DFT results

crystal  space group  case  theory  remark  result  measured
LaY<sub>3</sub>Ga<sub>4</sub>  P4/mmm  -  DFT (r2SCAN)  -  interband ε<sub>2</sub> at 3 eV 12; interband ε<sub>2</sub> at 5 eV 5.1  -
Ca3Al2Si3O12  Ia-3d  Pr on Ca's site  r2SCAN with HSE06 band edges  -  ZPL energy for hole capture by the 0 charge state 5.80 eV; reorganization energy for hole capture by the q = 0 defect 0.89 eV; average phonon energy for hole capture in charge state 0 75 meV; Huang–Rhys factor (lower bound) for hole capture in the 0 charge state 11.8; crossing-point barrier for nonradiative multiphonon hole capture by the center in charge state 0 6.82 eV; emission peak energy for radiative hole capture in charge state 0 4.92 eV  -
LiPdGaF<sub>6</sub>  P-31c  -  DFT (r2SCAN)  -  ab-plane effective electron mass 24 mₑ  -
Fm-3m Cu(100) on Pm-3m SrTiO3(100)  -  -  r2SCAN+rVV10 with HSE06 band edges  this method failed a lab check: a barrier's change between two metals on one substrate  φ<sub>Bn</sub> 0.18 eV; φ<sub>Bp</sub> 3.15 eV  -
Ir(001) on Al-ended Ti2AlN(0001) (211 MAX structure)  -  -  r2SCAN+rVV10  -  interlayer distance at the interface 1.89 Å  -
ordered Hf<sub>0.5</sub>Zr<sub>0.5</sub>PtSn  Pm  -  DFT (r2SCAN)  -  average Bader volume of Hf 14.7 Å3; average Bader volume of Zr 14.8 Å3; average Bader volume of Pt 26.9 Å3; average Bader volume of Sn 22.7 Å3  -
Ga8P7As  Fmm2  Sb substituting for P (site 3 of 3), 1 in 14  DFT-LDA  doubtful: it includes the strain energy of another functional's geometry  ΔE<sub>sub</sub> 1.02 eV  -
Au4Al  P213  (001) surface, 13.8 Å film  N12  -  vacuum work function 4.55 eV  -
dry ice (CO<sub>2</sub>)  -  -  HSE06+D3  -  volume 15.1 A^3/atom  volume = 14.82 Å³/atom (150 K, diffraction)
HfZrCN  R3m  -  DFT (r2SCAN)  -  minimum hafnium–carbon bond distance d<sub>min</sub> 2.28 Å; minimum hafnium–nitrogen bond distance d<sub>min</sub> 2.30 Å; minimum zirconium–carbon bond distance d<sub>min</sub> 2.31 Å  -
R3c LiNbO3(11-20) on P3121 Te(10-10)  -  -  r2SCAN+rVV10 with HSE06 band edges  -  valence-band edge of the film above that of the substrate -3.74 eV; conduction-band edge of the film above that of the substrate 0.88 eV  -
NaBaAlS<sub>3</sub>  Pnma  -  r2SCAN shifted to the HSE06 gap  -  index of refraction for a-polarized light (589 nm) 2.12; refractive index along the b axis at 589 nm 2.10; n (E ∥ c, λ = 589 nm) 2.10  -
LaCeSbO2  I4mm  -  hybrid DFT (HSE06)  -  calculated E<sub>gap</sub> 0.00 eV  -
(H<sub>3</sub>O)LiSO<sub>4</sub>  Pna2<sub>1</sub>  holes  r2SCAN + SOC  The holes are so heavy that they may hop rather than move in bands, which the calculation assumes  S (300 K, doping 1e+18 cm⁻³) 767 uV/K; S (300 K, doping 1e+19 cm⁻³) 568 uV/K; S (300 K, doping 1e+20 cm⁻³) 370 uV/K; S (300 K, doping 1e+21 cm⁻³) 175 uV/K  -
MnUO4  Imma  -  r2SCAN+U  -  mass-specific isochoric heat capacity at 298 K 0.341 J g⁻¹ K⁻¹  -
Mg<sub>4</sub>GaGe<sub>3</sub>  Pmm2  -  DFT (r2SCAN)  -  interband ε<sub>2</sub> at 0.5 eV 43; interband ε<sub>2</sub> at 0.75 eV 17; interband ε<sub>2</sub> at 1 eV 12; interband ε<sub>2</sub> at 1.25 eV 13; interband ε<sub>2</sub> at 1.5 eV 13; interband ε<sub>2</sub> at 2 eV 21  -
chalcopyrite AgInSe<sub>2</sub>  I-42d  -  r2SCAN+rVV10  -  single-crystal elastic constant C11 64.5 GPa; single-crystal elastic constant C12 48.6 GPa; single-crystal elastic constant C13 49.0 GPa; single-crystal elastic constant C33 61.6 GPa; single-crystal elastic constant C44 16.3 GPa; single-crystal elastic constant C66 19.5 GPa  -
Co3ZnB2 (cobalt zinc boride)  C2/m, monoclinic  -  DFT (r2SCAN)  -  free-carrier plasma frequency 2.00 eV; square root of the mean-square Fermi velocity 2.06 ×10⁵ m/s; product of electrical resistivity ρ and carrier mean free path λ 27.2 ×10⁻¹⁶ Ω m²; lowest plasma frequency ω<sub>p</sub> 1.00 eV; ω<sub>p</sub>,max 2.82 eV; product of resistivity and electron mean free path along the most favourable axis 15.0 ×10⁻¹⁶ Ω m²  -
Mg2SiO4  Fd-3m  -3.6% biaxial strain in the (001) plane  DFT (r2SCAN)  -  volume 8.9 A^3/atom  unstrained Mg2SiO4 (Fd-3m): volume = 9.36 Å³/atom (diffraction)
AlAsSe3  C2/m  -  r2SCAN+rVV10  -  modulus of rigidity 11.5 GPa; elastic modulus 29.5 GPa; negative ratio of transverse to axial strain 0.28; ρ 4.25 g/cm³; bulk modulus 17.3 GPa; universal elastic anisotropy index 10  -
SrMgCuSn<sub>2</sub>  I-4m2  -  DFT (r2SCAN)  -  K<sub>0</sub> 51 GPa  -
BaPdIn5  P4/mmm  -  DFT (r2SCAN)  -  interband ε<sub>2</sub> at 0.5 eV 51; interband ε<sub>2</sub> at 0.75 eV 49; interband ε<sub>2</sub> at 1 eV 53; interband ε<sub>2</sub> at 1.25 eV 47; interband ε<sub>2</sub> at 1.5 eV 36; interband ε<sub>2</sub> at 2 eV 17  -
σ-Ta<sub>2</sub>Al  P4<sub>2</sub>/mnm  -  r2SCAN0  -  heat of formation -0.39 eV/atom  formation enthalpy = -34.2 kJ/mol (298 K, Knudsen effusion mass spectrometry)
AgZn<sub>2</sub>F<sub>6</sub>  C2/m  -  hybrid DFT (HSE06)  -  calculated E<sub>gap</sub> 2.13 eV  -
NaTlCaBr4  Imma  -  r2SCAN+rVV10  -  heat of formation -1.73 eV/atom  -
amorphous Zr<sub>0.59</sub>Y<sub>0.31</sub>Ta<sub>0.1</sub>O<sub>1.895</sub>  -  -  r2SCAN+rVV10  a learned potential made the glass  mass density 5.77 g/cm³  -
V<sub>4</sub>SiSb<sub>2</sub>  I4/mcm  -  DFT (r2SCAN)  -  V<sub>zz</sub>(V) 2.03 ×10²¹ V/m²; EFG asymmetry parameter η at the V site 0.56; modulus of the vanadium nuclear quadrupole coupling e²Qq/h 2.55 MHz; highest zero-field quadrupole resonance frequency of the V nuclei 0.528 MHz; V<sub>zz</sub>(Si) 2.44 ×10²¹ V/m²; EFG asymmetry parameter η at the Si site 0.00  -
BaMg6In6  Immm  -  DFT (r2SCAN)  -  average partial charge on barium by Bader partitioning 1.12 e; average partial charge on magnesium by Bader partitioning 1.34 e; average partial charge on indium by Bader partitioning -1.53 e  -
MgTi<sub>2</sub>Nb(110)  P4/mmm  4.7 Å thick film  PBEsol+DMFT  -  largest paramagnetic-state d-shell local moment at long times 0.292 Bohr magnetons; highest instantaneous on-site magnetic moment of the d electrons 1.836 Bohr magnetons; quasiparticle mass enhancement 1.241  -
Ti3P-type La<sub>3</sub>Ge  P4<sub>2</sub>/n  -  DFT (r2SCAN)  -  calculated E<sub>gap</sub> 0.00 eV  -
CsK<sub>2</sub>ZnH<sub>5</sub>  I4/mcm  -  DFT (r2SCAN)  -  energy above the convex hull 14 meV per atom; cohesive energy per atom 2.04 eV/atom; ρ 2.71 g/cm³  -
Sr<sub>2</sub>Ag<sub>2</sub>Al(100)  Immm  -  DFT (r2SCAN)  on (100), N next to Sr, H to Ag  r2SCAN dissociative adsorption energy of NH<sub>3</sub> (adjacent fragments) -1.43 eV  -